Simulation summary

crystal; space group; case; theory; remark; result; expt.
amorphous Si60P30Al10 oxide; -; -; r2SCAN+rVV10; a learned potential made the glass; "constant-volume specific heat (harmonic approximation, 100 K) 0.270 kJ/(kg K); constant-volume specific heat (harmonic approximation, 150 K) 0.418 kJ/(kg K); constant-volume specific heat (harmonic approximation, 200 K) 0.542 kJ/(kg K); constant-volume specific heat (harmonic approximation, 250 K) 0.647 kJ/(kg K); constant-volume specific heat (harmonic approximation, 300 K) 0.735 kJ/(kg K); constant-volume specific heat (harmonic approximation, 400 K) 0.870 kJ/(kg K)"; -
Ir2 Mn1 Pt1; P4/mmm, tetragonal; -; DFT-r2SCAN; -; computed band gap 0.00 eV; -
BeO(10-10) on a RbNdS2(10-14) substrate, coincidence cell 2; -; -; r2SCAN+rVV10; -; "work of separation (WoS) 0.984 J m⁻²; shortest film–substrate distance 2.29 Å; interfacial dipole 0.966 eV"; -
Co3 Fe1 Ga2; P-3m1, trigonal; -; DFT-r2SCAN; -; "plasma frequency ωp 3.63 eV; Fermi velocity vF (rms) 4.95 ×10⁵ m/s; product of electrical resistivity ρ and carrier mean free path λ 19.4 ×10⁻¹⁶ Ω m²; lowest Drude plasma frequency 0.31 eV; Drude plasma energy (maximum over directions) 4.44 eV; resistivity scaling figure of merit ρλ for the best axis 13.0 ×10⁻¹⁶ Ω m²"; -
Ga2 Sb1 Se4; P4/nnc, tetragonal; -; r2SCAN+rVV10; -; "density-of-states mass of conduction electrons 0.93 m_e; effective conduction band density of states (300 K) 2.3e+19 cm^-3; ΔE to next CB 0.00 eV; hole effective mass 2.0 m_e; mdh* 3.6 m_e; effective valence band density of states (300 K) 1.7e+20 cm^-3"; -
YOF(0001) on an Y3TaO7(110) substrate; -; -; r2SCAN+rVV10; -; "work of separation (WoS) 1.61 J m⁻²; shortest film–substrate distance 2.20 Å; interfacial dipole 0.603 eV"; -
NbWO4; P-1; -; DFT-r2SCAN; -; volume 11.4 Å³/atom; -
Na1 S2 Tl1; R-3m, rhombohedral; -; DFT-HSE06; -; computed band gap 1.53 eV; -
α-Ti3C2Si; -; -; WC; -; volume 11.8 Å³/atom; volume = 12.06 Å³/atom (diffraction)
Ca4 Pb1 Sn1; P4/mmm, tetragonal; -; DFT-r2SCAN; -; "Vzz(Ca) -0.092 ×10²¹ V/m²; Ca-site field-gradient asymmetry parameter 0.91; modulus of the calcium nuclear quadrupole coupling e²Qq/h 0.091 MHz; Ca NQR frequency ν_NQR (highest line) 0.018 MHz; Vzz(Pb) 0.42 ×10²¹ V/m²; Pb-site field-gradient asymmetry parameter 0.00"; -
Rb2GaSb2; Pnma; -; DFT-HSE06; -; computed band gap 1.46 eV; -
Ag1 B1 S2; I-42d, tetragonal; wavelength: 355, thickness: 2000, diameter: 80, bias: 5, gap: HSE06, bands: semilocal; AMSET (on r2SCAN's bands); -; "μn (photodiode) 158.0 cm² V⁻¹ s⁻¹; hole drift mobility in the photodiode 32.9 cm² V⁻¹ s⁻¹"; -
Cd1 Mg3 Te4; P-43m, cubic; Mg diffusing interstitially, ion charge: 2, path: the easiest; r2SCAN+rVV10 on a learned potential's paths; -; migration barrier Em 0.75 eV; -
Ca1 Mg2 Np1 O6; R3, rhombohedral; -; r2SCAN+U; -; net magnetization 0.094 T; -
C1 Co2 Fe1 Mg1; C2/m, monoclinic; -; DFT-r2SCAN; metallic, and in good metals electrons carry most of the heat; "bulk/shear modulus ratio 1.55; compressional wave velocity 6.52 km s⁻¹; transverse sound velocity 3.84 km s⁻¹; average sound speed v_avg 4.26 km s⁻¹; Debye temperature (ΘD) 565 K; κph,min 1.6 W/m-K"; -
LiO(11-20) on Dy2O3(110); -; -; r2SCAN+rVV10 with HSE06 band edges; 4f levels left out; "Ev(film) - Ev(substrate) 0.05 eV; Ec(film) - Ec(substrate) -1.08 eV"; -
Ag1 Ga2 Sc3; P-3m1, trigonal; -; DFT-r2SCAN; -; "Vzz(Ag) 0.26 ×10²¹ V/m²; Ag-site field-gradient asymmetry parameter 0.00"; -
Ca2 O4 Rh1; Cmce, orthorhombic; -; DFT-r2SCAN; the magnetic order is undecided; magnetic moment per atom 0.14 μB/atom; -
O14 P4 Ra1 V2; P-1, triclinic; -; r2SCAN+U; -; local magnetic moment on V 1.54 μB; -
Br2 Cs2 I4 Pa1; C2/m, monoclinic; -; r2SCAN+rVV10; -; magnitude of the Pa spin magnetic moment with spin-orbit coupling 0.90 μB; -
Fe1 Ir1 Te4; P2_1/c, monoclinic; -; DFT-r2SCAN; -; "magnitude of the Fe spin magnetic moment with spin-orbit coupling 2.83 μB; net spin moment μS from a spin-orbit calculation 2.84 μB per formula unit"; -
stannite-type Cu2ZnSnSe4; -; antisite Zn on the Sn sublattice, defect formation energy minimized over growth conditions; r2SCAN with HSE06 band edges; further charges may be stable; E_f(q = -2, EF = E_VBM) 2.08 eV; -
Rb2ZnBr4; P21/c; -; r2SCAN+rVV10; -; splitting of the top two valence bands 0.00 eV; -
Ga3 Y4 Zn1; P4/mmm, tetragonal; -; DFT-r2SCAN; -; ρ × λ (worst axis) 23.9 ×10⁻¹⁶ Ω m²; -
Cd2 Ge3 O8; C2/m, monoclinic; uniaxial ε_[100] = +2.4%, ε⊥ = 0; DFT-r2SCAN; -; "strain energy 4.298 meV/atom; uniaxial stress (tension positive) 5.507 GPa"; -
γ′-Ni3Al(111) surface; Pm-3m, cubic; Ni3Al-terminated, with Ni3Al beneath; DFT-r2SCAN; -; vacuum work function 4.84 eV; -
Ag2 S3 Te1(010) surface; Cmc2_1, orthorhombic; Ag2S2-terminated, with S beneath, from the bulk band edges; DFT-HSE06; -; surface ionization potential 6.57 eV; -
Ga3 Pd1 Zr3; Cmcm, orthorhombic; -; DFT-r2SCAN; -; "elastic shear modulus 60 GPa; tensile modulus 156 GPa"; -
Gd2 Mo1 O6; I4_1/acd, tetragonal; -; DFT-r2SCAN; -; computed band gap 2.77 eV; Gd2 Mo1 O6 (C2/c): band gap = 3.28 eV (powder, absorption edge from reflection spectrum)
O4 Pb1 Zr1; I4_1md, tetragonal; -; DFT-r2SCAN; -; "frequency of the highest phonon mode 730 cm-1; phonon band center 319 cm-1; θD (from mean phonon frequency) 612 K; largest gap in the phonon spectrum 28 cm-1; ZPE 59.4 meV/atom; specific heat at constant volume at 298 K 0.331 kJ/(kg K)"; -
Hf1 O8 Si2 Zr1; I-4m2, tetragonal; -; DFT-r2SCAN; -; "F_vib(50 K) 88 meV/atom; F_vib(100 K) 88 meV/atom; F_vib(200 K) 82 meV/atom; F_vib(298 K) 70 meV/atom; F_vib(600 K) 1 meV/atom; F_vib(1000 K) -142 meV/atom"; -
Ca2 I6 Na1 Rb1; R3, rhombohedral; -; r2SCAN+rVV10; -; "E_hull 51 meV/atom; cohesive energy (E_coh) 3.22 eV atom⁻¹; volumetric mass density 3.78 g/cm3; DFT+SOC formation energy -1.691 eV atom⁻¹"; -